Li3La2Ni2 (Cmmm, orthorhombic)
functional: PBEsol with the coupling to phonons
Sommerfeld coefficient: 17.73 mJ/(mol K²)

WO2Cl2 (Pmc2_1, orthorhombic)
functional: r²SCAN and r²SCAN+rVV10
refractive index for light polarized along the a axis: 1.785
refractive index for light polarized along the b axis: 1.884
n (E ∥ c): 1.944

Ag2CuSnSe4 (I-4, tetragonal), point defect Fe_Cu, substituted fraction x = 1/4
functional: r2SCAN
substitutional energy: -0.57 eV

Nb2MoO8 (P1)
functional: r2SCAN
maximum longitudinal piezoelectric modulus e: 1.11 C/m²
maximum longitudinal piezoelectric coefficient d33*: 6.6 pC/N
max. shear d coefficient: 12.1 pC/N
absolute value of the hydrostatic piezoelectric charge coefficient: 3.6 pC/N
largest longitudinal open-circuit electric field per unit uniaxial stress: 63.6 mV m/N
maximum thickness-mode electromechanical coupling coefficient k_t²: 5.5 %

Tl2CdCl4 (Pbam, orthorhombic)
functional: r²SCAN+rVV10
elastic stiffness C44: 9.7 GPa
elastic stiffness C55: 13.7 GPa
elastic stiffness C66: 11.7 GPa

K2In2Sb2O (C2/m)
functional: r²SCAN+rVV10
calculated VBM–CBM gap: 0.79 eV

BaFe2C2 (I4/mmm, tetragonal)
functional: r2SCAN
formation enthalpy: 0.06 eV/atom

PrPd2Ge (Pnma, orthorhombic)
functional: r2SCAN
D(EF): 0.40 per eV per atom

P2_1/m ZrS3(001) covered by I-42d SiO2(110)
functional: r²SCAN+rVV10
minimum interfacial distance: 2.24 angstrom

KZnB3O6 (P-1)
functional: r²SCAN shifted to the HSE06 gap
energy at which direct absorption first reaches 1 per micrometre: 6.76 eV
calculated absorption edge offset above Eg: 0.35 eV
energy at which direct absorption first reaches 10 per micrometre: 7.81 eV
α at 589 nm (direct transitions only): 0.00 per μm
η_max of an ideal 0.5 μm thick solar cell (direct transitions only): 0.0 %

a-Zr-Ta-O (cation ratio Zr:Ta = 64:36)
functional: r²SCAN+rVV10
remark: a learned potential made the glass
mass density (ρ): 6.53 g/cm3

Ru2Ga13 (P-1, triclinic)
functional: r2SCAN
Ru 4d PDOS per atom integrated over occupied states: 7.5
occupied Ru 4d band center relative to the Fermi level: -2.73 eV
Ga 4s PDOS per atom integrated over occupied states: 1.0
occupied Ga 4s band center relative to the Fermi level: -6.47 eV
Ga 4p PDOS per atom integrated over occupied states: 1.9
occupied Ga 4p band center relative to the Fermi level: -4.35 eV

FeCuGe4 (I4/mcm, tetragonal)
functional: r2SCAN
Fe 3d projected DOS at the Fermi level (states/eV per Fe atom): 1.00
Cu 3d projected DOS at the Fermi level (states/eV per Cu atom): 0.18
Ge 4s projected DOS at the Fermi level (states/eV per Ge atom): 0.052
Ge 4p projected DOS at the Fermi level (states/eV per Ge atom): 0.18

TiMnRhSn (F-43m)
functional: HISS
calculated VBM–CBM gap: 0.96 eV

CaYCuSe2S (Cmcm, orthorhombic), hole-type charge carriers
functional: HSE06+SOC
thermoelectric power (TEP) at 300 K with doping of 1e+18 per cubic centimetre: 445 uV/K
thermoelectric power (TEP) at 300 K with doping of 1e+19 per cubic centimetre: 253 uV/K
thermoelectric power (TEP) at 300 K with doping of 1e+20 per cubic centimetre: 108 uV/K
thermoelectric power (TEP) at 300 K with doping of 1e+21 per cubic centimetre: 45 uV/K

Gd7Ni4Sb7 (R3, rhombohedral)
functional: r2SCAN
shear modulus: 48 GPa
Young's modulus E: 120 GPa

CaLuHfO3N (Pnma, orthorhombic)
functional: PBEsol ΔSCF, scaled to measurement
estimated energy of the first Ce³⁺ 4f–5d absorption band: 2.55 eV

BaCrF6 (C2/m, monoclinic)
functional: r²SCAN+U
average electron effective mass: 21.00 mₑ

WMoTe2Se2 (P3m1, trigonal)
functional: r²SCAN+rVV10
hull distance: 53 meV per atom
cohesive energy: 4.54 eV/atom
calculated density: 8.33 g/cm3
formation energy per atom including spin-orbit coupling: -0.391 eV/atom

cubic Si3N4, structure relaxed at the r²SCAN level
functional: G₀W₀@PBE
calculated VBM–CBM gap: 5.21 eV
measured: band gap 5.05 eV (γ, spinel)

Ti2(SO4)3 (P-1, triclinic)
functional: r²SCAN+U
rms displacement of O along the a axis at 298 K: 0.121 angstrom
O rms displacement from equilibrium along b, ⟨u_b²⟩^(1/2), at 298 K: 0.123 angstrom
r.m.s. amplitude of thermal vibration of O along the c-axis at T = 298 K: 0.127 angstrom

BPSe4 (P222, orthorhombic)
functional: r²SCAN+rVV10 shifted to the HSE06 gap
refractive index extrapolated to infinite wavelength: 2.56
high-frequency dielectric constant: 6.53
589 nm refractive index: 2.80
birefringence in the long-wavelength limit: 0.157
birefringence Δn at 589 nm: 0.125
energy at which direct absorption first reaches 1 per micrometre: 2.47 eV

CaSb3F15 (P212121)
functional: r2SCAN
average electron effective mass: 2.80 mₑ

Ti3SbS8 (R-3m, rhombohedral)
functional: r²SCAN+rVV10
N(EF) including spin-orbit coupling: 0.26 per eV per atom

Th2Al (I4/mcm)
functional: r2SCAN
Al NQCC (absolute value): 4.39 MHz
Al NQR frequency ν_NQR (highest line): 1.32 MHz

Sr3Al4O9 (P-1, triclinic), calculated at 600 K
functional: r2SCAN
frequency at 50% cumulative lattice thermal conductivity: 48 1/cm
frequency at 90% cumulative lattice thermal conductivity: 256 1/cm

MgSeO4 (Pnma, orthorhombic)
functional: GW (G₀W₀@r²SCAN)
calculated VBM–CBM gap: 7.15 eV

RbNaZn3O4 (Cm)
functional: r2SCAN
remark: doubtful
directional harmonic mean hole mass ⟨1/mh*⟩⁻¹: 1.310 mₑ

HgSn3SbP (P21/m)
functional: r²SCAN+rVV10
Sb 5s PDOS per atom integrated over occupied states: 1.7
occupied Sb 5s band center relative to the Fermi level: -9.16 eV
Sb 5p PDOS per atom integrated over occupied states: 3.3
occupied Sb 5p band center relative to the Fermi level: -2.90 eV
P 3p PDOS per atom integrated over occupied states: 3.7
occupied P 3p band center relative to the Fermi level: -3.54 eV

ScAuZn (P-6m2)
functional: r2SCAN
Zn NQCC (absolute value): 34.0 MHz
Zn NQR frequency ν_NQR (highest line): 10.2 MHz

Ac6ReO12 (R-3, rhombohedral)
functional: r2SCAN
formation enthalpy: -3.27 eV/atom

amorphous germanium-tellurium-selenium (23 at.% Ge, 40 at.% Te and 37 at.% Se)
functional: r²SCAN+rVV10
remark: a learned potential made the glass; this method failed its lab check; its conductivities tend to be low
thermal conductivity (Allen-Feldman, 100 K): 0.113 W m⁻¹ K⁻¹
thermal conductivity (Allen-Feldman, 150 K): 0.119 W m⁻¹ K⁻¹
thermal conductivity (Allen-Feldman, 200 K): 0.121 W m⁻¹ K⁻¹
thermal conductivity (Allen-Feldman, 250 K): 0.122 W m⁻¹ K⁻¹
thermal conductivity (Allen-Feldman, 400 K): 0.123 W m⁻¹ K⁻¹
thermal conductivity (Allen-Feldman, 500 K): 0.123 W m⁻¹ K⁻¹